DFT results

Crystal & Space group & System & Functional & Result & experimental value \\
\hline
potassium palladium fluoride KPdF₃ & I4/mcm, No. 140 & - & HSE06 & net magnetic moment μ 0.00 Bohr magnetons per atom & - \\
potassium lanthanum tin oxide KLaSn₂O₆ & P4/mmm, No. 123 & - & PBE+D3(BJ) & electron effective mass m* 0.23 m₀ & - \\
La-Co-Ni-Zn compound La₂CoNiZn₂ & Pmc2₁, No. 26 & - & PBE & density ρ 7.40 g/cm³; signed distance to the hull of all other phases (positive above) 22 meV/atom; energy of cohesion 3.69 eV atom⁻¹; density of states at the Fermi energy 0.80 per eV per atom & - \\
Si3Cl4F4 & Cc & - & HSE06 & calculated smallest direct gap 2.94 eV & - \\
cesium rhodium zinc germanide CsRh₄Zn₂Ge₂ & P4/mmm, No. 123 & - & r²SCAN & net magnetic moment μ 0.00 Bohr magnetons per atom & - \\
KSiBO₄ & Cm, No. 8 & - & HSE06 & calculated smallest direct gap 7.05 eV & - \\
copper gallium oxide Cu₅Ga₃O₈ & R-3m, No. 166 & - & r²SCAN & maximum local magnetic moment 0.86 μB; volume magnetization μ0M 0.00 T; magnitude of the spin polarization at the Fermi level 0.0 %; energetic preference for ferromagnetism over the lowest-lying alternative ordering -31 meV per magnetic atom & - \\
Mn₂Ir₃(CN)₇ & Cm, No. 8 & - & r²SCAN & calculated band-gap energy 0.00 eV & - \\
K2S & Fm-3m & at 4 GPa & PBEsol & volume per atom 28.3 Å3/atom & K2S (Fm-3m) at ambient pressure: volume = 33.65 Å³/atom (diffraction) \\
calcium zinc phosphide Ca₂ZnP₂ & Cmc2₁, No. 36 & - & PBEsol & density ρ 3.24 g/cm³ & - \\
ordered CsI₀.₇₅Br₀.₂₅ & Im-3m, No. 229 & - & PBE & bulk elastic modulus 16 GPa & - \\
LiLaTc2O6 & Pmc21 & - & r²SCAN & E_f -2.30 eV atom⁻¹ & - \\
rocksalt SnTe & Fm-3m, No. 225 & - & PBEsol & Hill shear modulus 31.56 GPa; Young's modulus (Voigt–Reuss–Hill average) 77.55 GPa; elastic stiffness c11 139.7 GPa; elastic stiffness c12 1.53 GPa; elastic stiffness c44 17.53 GPa; highest phonon frequency at q = 0 for the cell used in the calculation 85.05 cm^-1 & shear modulus = 19.7 GPa (ultrasonic pulse echo), Young's modulus = 51.2 GPa (ultrasonic pulse echo), C11 = 109.3 GPa (298 K), C12 = 7.5 GPa (298 K), C44 = 9.69 GPa (298 K) \\
BiSbSe3 & R3m & neutral Sb vacancy, 35-atom cell, from the pure elements & SevenNet-0+D3(BJ) (machine-learned potential) & E_form 1.28 eV & - \\
K2Mn2FeS4 & Ibam & - & r2SCAN+rVV10 & net magnetic moment μ 0.00 Bohr magnetons per atom & - \\
CdTeMoO₆ & P-42₁m, No. 113 & 2D sheet, 2-layer slab & PET-OMat-S+D3(BJ) (machine-learned potential) & cleaving energy 0.55 J/m² & - \\